Task: estimate the WC+SOC result for Ba₂Y₂LiAg₃ (I4mm) (-1.5% uniaxial strain along [001], other dimensions held).
Answer: density of states within about 0.2 eV of the Fermi level 0.908 states/eV per atom

Task: estimate the r2SCAN result for CsBe₄(BO₃)₃ (Pnma).
Answer: nearest neighbours (B–O) 1.34 Å, nearest neighbours (Be–O) 1.58 Å and nearest neighbours (Cs–O) 3.09 Å

Q: What does r2SCAN give for TiNi₄Ge (C2/m)?
A: The reflectance (450 nm) is 60 %, the reflectance (550 nm) is 50 %, the reflectance (633 nm) is 50 % and the reflectance (650 nm) is 50 %.

Q: What does r2SCAN+rVV10 shifted to the HSE06 gap give for C8H15ClN4O3 (P-1)?
A: The refractive index at 589 nm (at 4° from a) is 1.55, the refractive index at 589 nm (perpendicular to the ac plane) is 1.80 and the refractive index at 589 nm (along c) is 2.17.

As measured, Sb2Te3 (R-3m) has a volume of 31.24 Å³/atom (diffraction).
Q: What does optB86b-vdW give for rhombohedral Sb2Te3 (R-3m)?
A: The volume is 32.6 Å³ per atom.

Task: estimate the r2SCAN-L result for Co2Pt5Ni3 (C2/m).
Answer: density of states within about 0.2 eV of the Fermi level 1.056 states/eV per atom, spin polarisation near the Fermi level -58.65 % and largest spin moment on one atom 1.957 μB

Q: What does HSE06 give for K2NaCrO4 (I-4)?
A: The sizes of the largest moments within atomic spheres (Cr) is 0.78 μB.

Task: estimate the r2SCAN result for Mg₄PtCu₂ (R3̄m).
Answer: interband ε2 (3 eV) 7.0 and interband ε2 (5 eV) 4.2

Q: What does r2SCAN+rVV10 give for the AlSb(110)/Bi₂In₄S₉(001) interface?
A: The work of separation is 0.78 J/m², the shortest distance across is 2.24 Å and the interface dipole is -0.31 eV.

Q: What does r2SCAN give for Gd₂Re₃B₆ (C2/c)?
A: The resistivity times mean free path along worst axis is 36.2 ×10⁻¹⁶ Ω m² and the spin polarisation of current is 15 %.

Task: estimate the r2SCAN+U result for InVO₃ (Pnma) (remark: the magnetic order is undecided).
Answer: largest atomic moment 1.53 μB, magnetisation 0.00 T and lead of parallel spins over the best other order -1 meV per magnetic atom

Q: What does r2SCAN+U give for CoV₃Sb₂(PO₄)₆ (P1)?
A: The site moments (Co) is 2.56 μB.